Simulation summary

With PBEsol+DMFT, we obtain for PdTeI2 [P21/m] a theoretical band-gap energy of 0.00 eV. Experimentally, WTe2 (1T' monolayer, Pmn21) has a band gap of 0.06 eV (monolayer, film, doped, ARPES). With evGW0@PBEsol, we obtain for 2H-tungsten ditelluride [P63/mmc, hexagonal] ((0001) plane strained biaxially by +0.8%) a theoretical band-gap energy of 1.12 eV. Calculations on AgSnSbS4 [Imma] with DFT-r2SCAN yield a theoretical band-gap energy of 0.06 eV. Calculations on trigonal LaO6PbSb [P312, trigonal] (P = 20 GPa) with evGW0@PBEsol yield a theoretical band-gap energy of 4.30 eV. With DFT-r2SCAN, we obtain for triclinic bismuth copper sulfide BiCuS [P1, triclinic] a theoretical band-gap energy of 0.00 eV. With DFT-HSE06, we obtain for RbTi2Br6 [C2/m] a theoretical band-gap energy of 0.82 eV. With mBEEF, we obtain for triclinic As7P5Ru3 [P1, triclinic] a theoretical band-gap energy of 1.05 eV. With DFT-HSE06, we obtain for orthorhombic potassium nickel antimonide K2NiSb2 [Cmcm, orthorhombic] a theoretical band-gap energy of 1.11 eV. In the lab, Mg0.5Zn0.5O (alloy, P63mc) shows a band gap of 4.5 eV (film). Calculations on tetragonal ordered Mg0.5Zn0.5O [P-4m2, tetragonal] (+2% strain along [001], no Poisson relaxation) with B3LYP yield a theoretical band-gap energy of 4.01 eV. In the lab, Sb2SeTe2 (R-3m) shows a band gap of 0.34 eV (296 K, optical transmission). Calculations on tetradymite-type Sb2SeTe2 with HSE06+D3 yield a theoretical band-gap energy of 0.30 eV. With DFT-HSE06, we obtain for orthorhombic lutetium cobalt nickel silicide Lu2Co3NiSi4 [C222, orthorhombic] a theoretical band-gap energy of 0.00 eV. When CuAl (body-centered orthorhombic) is measured, the band gap is 0 eV (metallic, no gap). Calculations on monoclinic Cu-Al compound CuAl [P2/m, monoclinic] with DFT-HSE06 yield a theoretical band-gap energy of 0.00 eV.